- BaFe2Si (P63/mmc): PBEsol+DMFT γ 38.660 mJ/(mol K²)
- amorphous Si77Y23 oxynitride with 17% N: r2SCAN+rVV10 (remark: a learned potential made the glass) vibrational entropy at 300 K 1.79 k_B per atom, zero-point vibrational energy (ZPVE) 96.5 meV per atom
- CuMnO2 (C2/m): r2SCAN+U, quasi-harmonic to first order, at constant pressure, with the electrons' part, if any isobaric heat capacity Cp at 300 K from r2SCAN with a Hubbard U correction 78.4 J/(mol K)
- tetragonal IrCo₂Ni₂Al₅ (110) surface (P4mm), slab thickness = 8.2 Å: PBEsol+DMFT γ 18.51 mJ/(mol K²)
- tetragonal Li₄Zn₃In (P4̄m2): r2SCAN, harmonic, at constant volume r²SCAN-calculated harmonic lattice heat capacity Cv at 298 K 179.2 J/(mol K)
- orthorhombic ZnPd₂PtO₆ (Cmmm): DFT-r2SCAN constant-volume heat capacity (Cv, 50 K) 28 J/(mol K), constant-volume heat capacity (Cv, 100 K) 72 J/(mol K), constant-volume heat capacity (Cv, 200 K) 142 J/(mol K), constant-volume heat capacity (Cv, 298 K) 184 J/(mol K), constant-volume heat capacity (Cv, 600 K) 229 J/(mol K), constant-volume heat capacity (Cv, 1000 K) 242 J/(mol K)
- orthorhombic Co₃Pd₂Ga₈ (Cmmm): DFT-r2SCAN distance to the convex hull 53 meV per atom, cohesive energy of the solid 3.76 eV per atom, DOS at the Fermi level 0.28 per eV per atom, bare electronic specific heat coefficient γ 8.5 mJ/(mol K²), ρ_calc 8.19 g/cm³
- CaZr2Ir3 (P4/mmm): DFT-r2SCAN distance to the convex hull 18 meV per atom, cohesive energy of the solid 6.60 eV per atom, DOS at the Fermi level 0.51 per eV per atom, bare electronic specific heat coefficient γ 7.26 mJ/(mol K²), ρ_calc 11.78 g/cm³, SOC-corrected formation energy -0.770 eV per atom
- rhombohedral Hf₃Cu₂Zn₇ (R3̄m): DFT-r2SCAN distance to the convex hull 28 meV per atom, cohesive energy of the solid 3.32 eV per atom, DOS at the Fermi level 0.47 per eV per atom, bare electronic specific heat coefficient γ 13.3 mJ/(mol K²), ρ_calc 10.2 g/cm³, SOC-corrected formation energy -0.225 eV per atom
- YNi2GeAs (Fmm2): PBEsol+DMFT γ 5.695 mJ/(mol K²)
- tetragonal MnCoGa (I4mm): r2SCAN, harmonic upper-to-lower edge frequency ratio of the lowest phonon band gap (r2SCAN, 1 if no gap) 1, ZPVE (r²SCAN) 35.5 meV per atom, r2SCAN vibrational entropy at 298 K 88.2 J/(mol K)
- YBO3 (Cmcm): DFT-r2SCAN average atomic volume at 300 K 11.03 Å³/atom, mass density at 300 K 4.45 g/cm³, static-lattice bulk modulus 173 GPa, bulk modulus B at 0 K 168 GPa, bulk modulus B at 300 K 166 GPa, Cp at 300 K 79.5 J/(mol K) [expt.: volume 10.89 Å³/atom (diffraction); YBO3 (monoclinic pseudo-vaterite, C2/c): bulk modulus 164 GPa (high-pressure powder XRD)]
- hexagonal SrIn₂As₂ (P6₃/mmc): r2SCAN+rVV10, harmonic upper limit of the phonon spectrum calculated with vdW-corrected r²SCAN 218 1/cm, phonon entropy at 298 K from r²SCAN with van der Waals corrections 198.5 J/(mol K), frequency of the most unstable phonon mode in r2SCAN with van der Waals corrections (negative, or 0 if none is unstable) 0 1/cm, r2SCAN rms vibrational amplitude of In per Cartesian direction at 0 K 0.0409 Å, indium mean force constant ⟨F⟩ calculated with r2SCAN 107 N/m, single-axis r.m.s. atomic displacement √⟨u²⟩ of In at T = 298 K (r2SCAN with van der Waals correction) 0.1022 Å
- hexagonal Y₃FeGa₃Ge₂ (P6̄2m): DFT-r2SCAN distance to the convex hull 60 meV per atom, cohesive energy of the solid 4.38 eV per atom, DOS at the Fermi level 0.18 per eV per atom, bare electronic specific heat coefficient γ 3.69 mJ/(mol K²), ρ_calc 6.43 g/cm³
- LaSi3As5 (Cmcm): PET-MAD, harmonic, at constant volume, on a structure that the potential relaxed and DFT didn't constant-volume heat capacity CV at 298 K (MLIP, harmonic approximation) 202.5 J/(mol K)
- Ba3Sr4Ag2 (C2/m): DFT-r2SCAN distance to the convex hull 29 meV per atom, cohesive energy of the solid 2.23 eV per atom, DOS at the Fermi level 0.69 per eV per atom, bare electronic specific heat coefficient γ 14.76 mJ/(mol K²), ρ_calc 3.58 g/cm³